First-principles data

1. TaMnGe [Pnma]: r²SCAN enthalpy of formation -0.34 eV/atom
2. K₂MgSe₄Sn [I4̄]: DFT-LDA enthalpy of formation -0.96 eV/atom
3. Pd2NiGa [P4/mmm]: OFR2 enthalpy of formation -0.37 eV/atom
4. ScCo2CP [Cmcm]: r²SCAN enthalpy of formation -0.64 eV/atom
5. GaMnSi [Pnma]: r2SCAN+rVV10 enthalpy of formation -0.12 eV/atom
6. HfO₃Sr [Pnma]: optB86b-vdW enthalpy of formation -3.58 eV/atom; vs experimental value: formation enthalpy = -1784 kJ/mol (298 K, Kubaschewski's thermochemical tables)
7. Mo₇W₅ [C2/m]: HSE (remark: doubtful: it includes the strain energy of another functional's geometry) enthalpy of formation 0.00 eV/atom
8. CsTe₃W₃ [P6₃/m]: r2SCAN+rVV10 enthalpy of formation -0.41 eV/atom
9. Ag₂Ga₃ [Fdd2]: r²SCAN enthalpy of formation 0.10 eV/atom
10. As₂Bi₂Pd₇Sb [I4/mmm]: r²SCAN enthalpy of formation -0.32 eV/atom
11. CrO₃V [P1]: r2SCAN+U enthalpy of formation -2.44 eV/atom
12. Mn₂O₇Ti [C222₁]: r²SCAN enthalpy of formation -1.89 eV/atom